First-principles data

We ran r2SCAN+U+rVV10 on PbMnSn2Cl8 (No. 2) and found that its V/N is 27.9 Å³/atom.
When K4ZnP2 (No. 166) is calculated with PET-MAD-S 1.6 (machine-learned potential), the V/N is 34.0 Å³/atom. In the lab, it shows a volume of 34.53 Å³/atom (diffraction).
When W9C4 (No. 155) is calculated with r2SCAN, the V/N is 12.8 Å³/atom.
When VFeCoRh (I-4m2) is calculated with r2SCAN, the V/N is 12.6 Å³/atom.
We ran r2SCAN+rVV10 on Pt3S2 (No. 58) and found that its V/N is 16.6 Å³/atom.
We ran r2SCAN on Ga2C (No. 166) and found that its V/N is 13.8 Å³/atom.
When LaSc5Ru4 (No. 123) is calculated with r2SCAN, the V/N is 19.2 Å³/atom.
When ZrIrPd2 (No. 123) is calculated with r2SCAN, the V/N is 15.8 Å³/atom.
We ran vdW-DF-cx on SrMg3O4 (No. 65) and found that its V/N is 11.6 Å³/atom.
We ran r2SCAN+U on CrWO4 (No. 14) and found that its V/N is 10.7 Å³/atom.
We ran r2SCAN on Mg2PtIrO8 (No. 65) and found that its V/N is 10.9 Å³/atom.
When LaAu4Ag2 (No. 139) is calculated with SG4, the V/N is 19.4 Å³/atom.
We ran r2SCAN on Ag2SiO3 (No. 15) and found that its V/N is 15.0 Å³/atom. As measured, Ag2SiO3 (P212121) has a volume of 13.35 Å³/atom (diffraction).
When Sc3Mg3Pt2Au (No. 189) is calculated with r2SCAN, the V/N is 19.2 Å³/atom.
When Ti3Pd4Al2 (No. 12) is calculated with r2SCAN, the V/N is 15.2 Å³/atom.
We ran r2SCAN on RaGeTeO6 (P-6c2) and found that its V/N is 15.2 Å³/atom.
We ran r2SCAN on V4GaSiN2 (No. 187) and found that its V/N is 11.3 Å³/atom.
We ran HSE06 on Nb5W4Co (P4/mmm) (-3% biaxial strain in the (100) plane) (remark: not the ground state; doubtful) and found that its V/N is 15.7 Å³/atom.
We ran PET-OMat-S (machine-learned potential) on Ti5Mo (No. 65) and found that its V/N is 16.9 Å³/atom.
When GdFe2Si2 (I4/mmm) is calculated with SevenNet-l3i5 (machine-learned potential), the V/N is 15.2 Å³/atom.
When a randomly substituted solid solution of Sc5Si1.5Sn1.5 (No. 193) is calculated with r2SCAN, the V/N is 21.5 Å³/atom.
When Y4AuAsSe2 (No. 10) is calculated with PET-OMAD-S (machine-learned potential), the V/N is 23.7 Å³/atom.
When a randomly substituted solid solution of Pd0.75Pt0.25Si (No. 62) is calculated with r2SCAN, the V/N is 14.8 Å³/atom.
We ran r2SCAN on Y2NiGa7 (No. 99) and found that its V/N is 18.1 Å³/atom.
We ran PBEsol on Al7P6Sb (Cm) (at 1 GPa) and found that its V/N is 21.3 Å³/atom.
When cubic BaF2 (Fm-3m) is calculated with PBEsol, the V/N is 19.3 Å³/atom. In the lab, BaF2 (Fm-3m) shows a volume of 19.86 Å³/atom (diffraction).
We ran rev-vdW-DF2 on Y2O2(CN2) (No. 164) and found that its V/N is 13.9 Å³/atom.
We ran SCAN on NbSi3CGe3 (No. 25) and found that its V/N is 19.0 Å³/atom.
We ran HSEsol on BaCa7Sn4Se16 (C2/m) and found that its V/N is 29.0 Å³/atom.
We ran r2SCAN+U on Li3Mn2Cl7 (No. 36) and found that its V/N is 20.3 Å³/atom.
We ran PBEsol on NbNiGe (No. 139) and found that its V/N is 14.0 Å³/atom.
When ordered InP0.4As0.4Sb0.2 (No. 160) is calculated with r2SCAN, the V/N is 28.7 Å³/atom.